First-principles data

Task: estimate the PBEsol, quasi-harmonic to first order, at constant pressure, with the electrons' part, if any result for rhombohedral YZn2Ga6P8 [R-3m].
Answer: heat capacity at constant pressure at 300 K by PBEsol 384 J/(mol K)

Q: What does PBEsol, quasi-harmonic to first order, at constant pressure, with the electrons' part, if any give for tetragonal Ba4Bi2O [I4mm]?
A: The heat capacity at constant pressure at 300 K by PBEsol is 172.9 J/(mol K).

Task: estimate the PBEsol, quasi-harmonic to first order, at constant pressure result for cubic Th3InN [Pm-3m].
Answer: heat capacity at constant pressure at 300 K by PBEsol 121.0 J/(mol K)

Q: What does PBEsol, quasi-harmonic to first order, at constant pressure, with the electrons' part, if any give for tetragonal CuBS2 [I-42d]?
A: The heat capacity at constant pressure at 300 K by PBEsol is 78.4 J/(mol K).

Task: estimate the PBEsol, quasi-harmonic to first order, at constant pressure, with the electrons' part, if any result for tetragonal ThNi8BeSi4 [I4/mcm].
Answer: heat capacity at constant pressure at 300 K by PBEsol 318 J/(mol K)

Task: estimate the PBEsol, quasi-harmonic to first order, at constant pressure result for tetragonal SrMoO4 [P-4].
Answer: heat capacity at constant pressure at 300 K by PBEsol 117.0 J/(mol K)
As measured, SrMoO4 (I41/a) has a heat capacity of 27.982 cal/(mol K) (298 K).

Task: estimate the PBEsol, quasi-harmonic to first order, at constant pressure, with the electrons' part, if any result for tetragonal HgTl3Bi [I4mm].
Answer: heat capacity at constant pressure at 300 K by PBEsol 136.0 J/(mol K)

Task: estimate the PBEsol, quasi-harmonic to first order, at constant pressure result for M'-fergusonite ErTaO4.
Answer: heat capacity at constant pressure at 300 K by PBEsol 115.8 J/(mol K)

Task: estimate the PBEsol, quasi-harmonic to first order, at constant pressure, with the electrons' part, if any result for xenotime YPO4.
Answer: heat capacity at constant pressure at 300 K by PBEsol 100.8 J/(mol K)
In experiments on it, the heat capacity is 99.24 J/(mol K) (298.15 K, experimental value quoted from Gavrichev et al. 2010).

Q: What does PBEsol, quasi-harmonic to first order, at constant pressure, with the electrons' part, if any give for tetragonal NbBe2B2 [I4/mmm]?
A: The heat capacity at constant pressure at 300 K by PBEsol is 82.5 J/(mol K).

Q: What does PBEsol, quasi-harmonic to first order, at constant pressure give for monoclinic LaTbC4 [C2/m]?
A: The heat capacity at constant pressure at 300 K by PBEsol is 118.2 J/(mol K).

Q: What does PBEsol, quasi-harmonic to first order, at constant pressure, with the electrons' part, if any give for AgZnAl [Pnma]?
A: The heat capacity at constant pressure at 300 K by PBEsol is 75.0 J/(mol K).

Q: What does PBEsol, quasi-harmonic to first order, at constant pressure, with the electrons' part, if any give for trigonal Al5Si5C6N4 [P3m1]?
A: The heat capacity at constant pressure at 300 K by PBEsol is 294 J/(mol K).

Task: estimate the PBEsol, quasi-harmonic to first order, at constant pressure, with the electrons' part, if any result for triclinic Lu3TaO4N2 [P1].
Answer: heat capacity at constant pressure at 300 K by PBEsol 198 J/(mol K)

Task: estimate the PBEsol, quasi-harmonic to first order, at constant pressure, with the electrons' part, if any result for SmCd2 [P6/mmm].
Answer: heat capacity at constant pressure at 300 K by PBEsol 77.4 J/(mol K)

Q: What does PBEsol, quasi-harmonic to first order, at constant pressure, with the electrons' part, if any give for hexagonal Lu5NiPb3 [P6_3/mcm]?
A: The heat capacity at constant pressure at 300 K by PBEsol is 228.6 J/(mol K).